Computed values

Q: What does WC give for a C-on-N substitution (C_{N}) in Ca2N (No. 166) (x_C = 25%)?
A: The DOS near E_F (about ±0.4 eV) is 0.395 states/eV per atom.

Task: estimate the vdW-DF-cx result for rosiaite-type PbSb2O6.
Answer: computed minimum direct band gap 2.157 eV

Q: What does DFT-r2SCAN give for PmMg12Cd2SnBi9 (P-1) (no spin)?
A: The density is 5.71 g/cm^3.

Task: estimate the PBE0@PBE result for α-Si3N4 (uniaxially strained by +1.6% along [11-20]).
Answer: computed minimum direct band gap 6.679 eV
In experiments on unstrained Si3N4 (P31c), the optical gap is 5.6 eV (powder, diffuse reflectance edge).

Q: What does DFT-PBEsol give for YB6 (No. 221)?
A: The lowest ω_opt(Γ) (< 0 if imaginary) is 105.9 cm⁻¹.

Q: What does r2SCAN+rVV10 give for Cu3BrCl2 (I-4m2)?
A: The modulus of rigidity is 9 GPa and the Young's modulus is 25 GPa.

Task: estimate the DFT-r2SCAN result for CsLaF4 (No. 123).
Answer: magnetic moment per atom 0.00 Bohr magnetons per atom

Q: What does DFT-PBE give for zinc blende ZnS (No. 216)?
A: The cell volume per atom is 20.2 Å^3/atom.
Experiment gives ZnS (F-43m) a volume of 19.84 Å³/atom (diffraction).

Task: estimate the DFT-r2SCAN result for BiSBr (Pnma).
Answer: formation energy from the elements -0.64 eV/atom
In the lab, it shows a formation enthalpy of -168 kJ/mol, or -0.581 eV per atom (at 298 K, from decomposition pressures).

Q: What does GW (G0W0@PBE) give for Sc2GaN3 (I4/mmm)?
A: The computed VBM–CBM gap is 1.34 eV.

Task: estimate the r2SCAN+rVV10 result for CsAlTi2O6 (I41/a).
Answer: computed E_g (direct) 4.75 eV

Task: estimate the DFT-PBEsol result for MgBe2N2 (No. 164).
Answer: lowest ω_opt(Γ) (< 0 if imaginary) 325.5 cm⁻¹, mean phonon thermal conductivity κ_ph at a temperature of 300 K 40.67 W/m-K, basal-plane (⊥ c) lattice thermal conductivity at T = 300 K 47.21 W/m-K, κ_L along the c axis at 300 K 27.58 W/m-K and average lattice thermal conductivity of the isotopically pure crystal at 300 K 42.67 W/m-K

Task: estimate the r2SCAN+rVV10 result for Cs2PdCl5 (I4/mmm).
Answer: energy separation between the highest and second-highest valence bands at the VBM k-point 1.19 eV, smallest vertical gap to the next band up among states near the conduction band edge 0.16 eV and smallest energy separation to the next band among states near the valence band maximum 1.04 eV

Q: What does DFT-PBEsol give for alpha-Zr?
A: The DOS near E_F (about ±0.2 eV) is 1.020 states/eV per atom, the intraband plasma frequency ω_p (isotropic average) is 4.144 eV, the free-carrier plasma energy in the ab plane is 3.974 eV, the intraband plasma energy for polarisation parallel to the c axis is 4.465 eV, the ⟨ρλ⟩ (orientational average) is 12.54 10⁻¹⁶ Ω m² and the basal-plane ρλ is 14.92 10⁻¹⁶ Ω m².

Q: What does DFT-r2SCAN give for MnFe2Au (No. 99)?
A: The largest atom-resolved magnetic moment is 3.82 μ_B, the magnetisation μ_0M is 0.00 T, the unsigned degree of spin polarisation at E_F is 0.0 % and the FM stabilisation energy against the most favourable competing order is -13 meV per magnetic atom.

Q: What does r2SCAN+rVV10 give for Cs2CuSb (Cmcm)?
A: The magnetic moment per atom is 0.00 Bohr magnetons per atom.

Q: What does DFT-r2SCAN give for LiWS2 (No. 2)?
A: The computed VBM–CBM gap is 1.17 eV.

Task: estimate the DFT-HSE06 result for NaLiMnSe2 (No. 156).
Answer: computed VBM–CBM gap 2.96 eV

Task: estimate the DFT-r2SCAN result for NaPbLaO4 (Pmc21).
Answer: magnetic moment per atom 0.00 Bohr magnetons per atom

Task: estimate the DFT-PBEsol result for Hf2NbCN2 (No. 164).
Answer: computed VBM–CBM gap 0.00 eV

Task: estimate the DFT-r2SCAN result for YCoH3 (No. 221).
Answer: density 5.87 g/cm^3, energy above the lowest-energy combination of other phases 136 meV/atom, atomization energy per atom 3.60 eV/atom and density of states at the Fermi level 0.33 per eV per atom

Task: estimate the DFT-PBEsol result for NbGa3 (I4/mmm) (-1.5% biaxial strain in the (001) plane).
Answer: DOS near E_F (about ±0.2 eV) 0.163 states/eV per atom, mean Fermi speed 3.747 10⁵ m/s, intraband plasma frequency ω_p (isotropic average) 2.405 eV, free-carrier plasma energy in the ab plane 2.283 eV, intraband plasma energy for polarisation parallel to the c axis 2.633 eV and ⟨ρλ⟩ (orientational average) 43.40 10⁻¹⁶ Ω m²

Q: What does DFT-PBEsol give for B2 TiRu (Pm-3m)?
A: The maximum phonon frequency at Γ (simulation cell) is 296.7 cm⁻¹, the Poisson's ratio (Voigt–Reuss–Hill average) is 0.288, the isotropic aggregate V_P is 6.665 km s⁻¹, the transverse elastic wave velocity in the polycrystal is 3.639 km s⁻¹ and the θ_D from elastic constants is 500.0 K.